r²SCAN+rVV10 gives S-site Te in SnRhS [P-1, triclinic] (1 in 12) a substitution energy of 0.9 eV.

HSE06 predicts that MoNb3Hf2 [Cmmm, orthorhombic] has a calculated band gap of 0.0 eV.

MACE-MPA-0 (machine-learned potential) gives Hf2ZnAl [Pmmm] a lowest optical phonon at the zone centre (negative if imaginary) of 64.36 cm⁻¹.

r²SCAN+rVV10 gives the Al6Ge5(10-11) [R-3c]/CaSnF6(01-12) [R-3] interface a shortest distance across of 1.74 Å and an interface dipole of 0.525 eV.

r²SCAN gives VLiSeS [P-3m1, trigonal] an energy above hull of 57 meV/atom, a cohesive energy of 4.15 eV/atom and a density of 4.28 g/cm³.

LDA gives PtTi3 [Pm-3m, cubic] a density of states within about 0.2 eV of the Fermi level of 1.554 states/eV per atom and a mean Fermi velocity of 2.529 10⁵ m/s.

r²SCAN+rVV10 gives Mg3HgSe4 [Pmn21] an elastic constant (C44) of 13.5 GPa, an elastic constant (C55) of 13.4 GPa and an elastic constant (C66) of 14.7 GPa.

r²SCAN with HSE06 band edges gives F on O's site in MoTeO6 [R-3] a transition level above valence band (+1/-1) of 2.71 eV and a transition level below conduction band (+1/-1) of 0.17 eV.

r²SCAN+U+rVV10 predicts that CsSrTiI6 [P1] has an effective density of valence states at 300 K of 1.4e+20 per cm³, a distance to the next valence band of its spin of 0.32 eV and a distance to the valence top of the other spin of 0.43 eV.

As measured, Mo3Ni2O8 (P63mc) has an ordered moment of 1.1 μB (hexagonal, polar honeycomb M2Mo3O8 type, single crystal, for Ni, 2 K, single-crystal neutron diffraction). AM05 gives Mo3Ni2O8 [P6_3mc, hexagonal] a largest spin moment on one atom of 1.484 μB.

r²SCAN predicts that HfCr4Al [F-43m] has a Curie Weiss temperature of -3070 K.

r²SCAN predicts that Fe4Pt5Zn [P4/mmm] has a field gradient Vzz (Zn) of -2.16 ×10²¹ V/m², a field gradient's asymmetry (Zn) of 0.00, a quadrupole coupling size (Zn) of 6.36 MHz and a highest NQR line (Zn) of 1.91 MHz.